Simulation summary

Formula	Space group	Functional	Result	measured
MnFeCo2Ir2Ga2	P-4m2	r2SCAN	m(Mn) 3.41 Bohr magnetons; m(Fe) 3.11 Bohr magnetons; m(Co) 1.50 Bohr magnetons; m(Ir) 0.23 Bohr magnetons	-
thallium manganese neptunium chloride (TlMnNpCl6)	P-31c	r2SCAN+U+rVV10	m(Mn) 4.49 Bohr magnetons; m(Np) -3.68 Bohr magnetons; m(Cl) 0.03 Bohr magnetons	-
cerium copper magnesium sulfide (CeCuMgS3)	P21/m	r2SCAN	m(Ce) 0.99 Bohr magnetons	-
GdMnSi	P4/nmm	r2SCAN	m(Gd) 7.30 Bohr magnetons; m(Si) -0.06 Bohr magnetons	-
Ba-Pt-Ga compound Ba2PtGa	R3m	r2SCAN+rVV10	m(Pt) 0.06 Bohr magnetons; m(Ga) 0.03 Bohr magnetons	-
yttrium tantalum aluminum carbide (Y2Ta4Al3C3)	C2/c	r2SCAN	m(Y) 0.05 Bohr magnetons	-
MnFe6Ga6	Immm	r2SCAN	m(Mn) 3.86 Bohr magnetons	-
CsCe(CO3)2	C2/c	r2SCAN+U	m(Ce) 0.95 Bohr magnetons	-
SrRhPF	P4/nmm	r2SCAN	m(Rh) 0.29 Bohr magnetons	-
Sc-Fe-Ga compound ScFe6Ga6	Immm	r2SCAN	m(Sc) -0.24 Bohr magnetons	-
iron germanide (FeGe2)	P4/mmm	r2SCAN	m(Fe) 2.00 Bohr magnetons; m(Ge) -0.04 Bohr magnetons	FeGe2 (tetragonal Al2Cu type, I4/mcm): ordered moment = 1.2 μB (for Fe)
Ti-Fe-Co compound Ti4FeCo	P4/mmm	r2SCAN	m(Fe) 1.17 Bohr magnetons; m(Co) 1.26 Bohr magnetons	-
Hf-Co-Rh-Sn compound HfCoRhSn	F-43m	r2SCAN	m(Co) 1.65 Bohr magnetons; m(Rh) 0.41 Bohr magnetons; m(Sn) 0.04 Bohr magnetons	-
FeIrSi	Pnma	r2SCAN	m(Fe) 2.73 Bohr magnetons; m(Ir) 0.17 Bohr magnetons; m(Si) -0.05 Bohr magnetons	-
V-Mn-Ru compound VMn3Ru4	Pmmm	r2SCAN	m(V) 0.13 Bohr magnetons	-
Ni6Zn2B	Fm-3m	r2SCAN	m(Ni) 0.10 Bohr magnetons	-
CsCl-type CeTe	-	r2SCAN+rVV10	m(Ce) 1.47 Bohr magnetons	CeTe (Fm-3m): ordered moment = 0.3 μB (for Ce)
Y-Sc-Mg compound Y3Sc2Mg	P4/mmm	r2SCAN	m(Sc) 0.03 Bohr magnetons; m(Mg) -0.03 Bohr magnetons	-
cesium lithium plutonium bromide (Cs3Li2PuBr8)	P-3m1	r2SCAN+U	m(Pu) 4.79 Bohr magnetons	-
strontium calcium copper fluoride (SrCa2CuF8)	P-1	r2SCAN	m(Cu) 0.76 Bohr magnetons	-
Cu3MnSe2S2	C2	r2SCAN	m(Mn) 3.51 Bohr magnetons; m(Se) -0.20 Bohr magnetons; m(S) -0.16 Bohr magnetons	-
Ni3FeSe4	P-43m	r2SCAN	m(Ni) -0.70 Bohr magnetons; m(Fe) 2.70 Bohr magnetons; m(Se) -0.08 Bohr magnetons	-
Ba4ZnSn	C2/c	r2SCAN	m(Zn) 0.38 Bohr magnetons; m(Sn) 0.03 Bohr magnetons	-
francium plutonium chloride (Fr3Pu2Cl8)	P-1	r2SCAN+rVV10	m(Pu) 5.08 Bohr magnetons	-
potassium chromium oxide (K4Cr2O7)	C2	r2SCAN+U	m(Cr) 0.76 Bohr magnetons	-
EuZnSn	Pnma	r2SCAN	m(Eu) 6.86 Bohr magnetons; m(Sn) -0.04 Bohr magnetons	-
barium strontium vanadium fluoride (BaSrVF6)	P-31c	r2SCAN+U	m(V) 2.28 Bohr magnetons	-
lanthanum manganese iron carbide (LaMnFeC2)	I-4m2	r2SCAN	m(La) -0.09 Bohr magnetons; m(Mn) 1.84 Bohr magnetons; m(Fe) 1.07 Bohr magnetons; m(C) -0.13 Bohr magnetons	-
Fe-Ir-Zn compound FeIr2Zn	P4/mmm	r2SCAN	m(Fe) 3.42 Bohr magnetons; m(Ir) 0.54 Bohr magnetons	-
francium silver fluoride (Fr2AgF4)	Cmce	r2SCAN	m(Ag) 0.56 Bohr magnetons	-
cerium chromium americium oxide (CeCr4Am3O12)	Pm	r2SCAN+U	m(Ce) 0.87 Bohr magnetons	-
CeSCl	P21/c	r2SCAN+rVV10	m(Ce) 0.98 Bohr magnetons	-